Calculated properties

r2SCAN gives CaRh2Zn9 [I4_1/amd] a heat of formation of -0.3 eV/atom.

r2SCAN gives MnP-type FeAs [Pnma] a magnetic moment of 0.0 μ_B/atom.

r2SCAN gives Y2Pt4Zn3 [Cmce] a nearest-neighbour bond length d(Pt–Zn) of 2.50 Å and a nearest-neighbour bond length d(Y–Pt) of 2.99 Å.

r2SCAN gives Mo2RhAg [Pmmm] a lowest zone-center optical phonon frequency (negative if imaginary) of 101.1 cm^-1.

r2SCAN predicts that SnGeSi4 [Imm2] has a polycrystalline longitudinal sound velocity of 6.478 km s⁻¹, a shear sound speed (polycrystalline) of 3.899 km s⁻¹ and a ΘD (elastic) of 453.3 K.

r2SCAN-L predicts that a Mg substitutional on Ag in La2RuAgC [P4/mmm] (sublattice concentration 1/6) has a density of states within about 0.4 eV of the Fermi energy of 0.540 states/eV per atom.

r2SCAN gives Sr2Ta2O7 [Cmcm] a Pugh's ratio B/G of 1.83, a longitudinal sound velocity vL of 5.89 km s⁻¹, a shear wave velocity of 3.31 km s⁻¹, a mean acoustic wave velocity of 3.68 km s⁻¹, a T_Debye of 455 K and an amorphous limit of the lattice thermal conductivity of 1.2 W/m-K.

r2SCAN gives NbTiS2Se2 [C2/m] a density of states within about 0.4 eV of the Fermi energy of 0.451 states/eV per atom.

r2SCAN gives the (101) surface of Na2BaGeO4 [I-42m] (remark: may be polar) a specific surface energy of 1.6 J/m2.

As measured, CO2 (Pa-3) has a bulk modulus of 8 GPa (from measured speeds of sound). LDA predicts that CO2-I has an incompressibility of 19 GPa.

r2SCAN gives ZrNiRuIn [F-43m] a V/N of 16 Å3/atom.

HISS gives φ-AgIn2 [I4/mcm] a density of states within about 0.2 eV of the Fermi energy of 0.305 states/eV per atom.

r2SCAN and PBEsol+U gives PdAlCr4S8 [I-4m2] a static dielectric constant of 15.

HSE06 predicts that interstitial Ru in alpha-AlF3 (remark: further charges may be stable) has an ε(+3/+4) − Ev of 0.60 eV, an Ec − ε(+3/+4) of 9.92 eV, an ε(+2/+3) − Ev of 3.17 eV, an Ec − ε(+2/+3) of 7.35 eV, an ε(+1/+2) − Ev of 5.26 eV and an Ec − ε(+1/+2) of 5.26 eV.

r2SCAN+U predicts that BaNi2F8 [C2] has a site-projected magnetic moment of Ni of 0.97 μ_B.

r2SCAN predicts that YHf2P3 [P-3m1] has a shear modulus of 80.2 GPa, a Young's modulus (Y) of 199 GPa, a Poisson's ratio (μ) of 0.24, a crystal density of 7.74 g/cm³, a bulk modulus B of 129 GPa and a universal anisotropic index of 1.0.

r2SCAN+rVV10 predicts that CaYAgTe3 [Pnma] has an incompressibility of 41 GPa.

r2SCAN gives Ca2BiInO6 [R-3] a Bader partial charge averaged over Ca sites of 1.61 e, a Bader partial charge averaged over Bi sites of 2.61 e, a Bader partial charge averaged over In sites of 1.99 e and a Bader partial charge averaged over O sites of -1.30 e.

HSE06 predicts that Ba3Hf4Ta4O21 [P3c1] has a calculated direct gap Eg^dir of 4.78 eV.

r2SCAN gives γ-Au5Zn8 an unscreened intraband plasma energy of 5.53 eV, a position of the lowest plasmon resonance of 13.25 eV, a −ε1/ε2 at 633 nm of 0.45, an αs (opaque sample) of 30 %, a daylight transmission at 10 nm thickness of 13 % and an absorptive part ε2 of the interband dielectric function averaged from 800 to 2500 nm of 40.

r2SCAN gives the Pt2MoO7(100) surface [C2] a specific surface energy of 0.6 J/m2.

r2SCAN+rVV10 predicts that Ta2O5(110) with an Ag(001) overlayer (remark: this method failed a lab check: a work of adhesion's change between two substrates) has a work of separation W_sep of 0.81 J/m2, a work of adhesion (capped at twice the metal surface energy) of 0.81 J/m2 and a Young's contact angle of 112 deg.

r2SCAN gives Co3CuSb12 [R-3] a Drude plasma frequency of 2.19 eV, a square root of the mean-square Fermi velocity of 4.04 ×10⁵ m/s, a ρ0λ product of 43.4 ×10⁻¹⁶ Ω m², a ħω_p,min of 2.02 eV, a maximum plasma energy ħω_p of 2.26 eV and a ρλ product along the best axis of 40.0 ×10⁻¹⁶ Ω m².

r2SCAN+rVV10 predicts that Sr2CaTe3 [Immm] has a heat of formation of -2.0 eV/atom.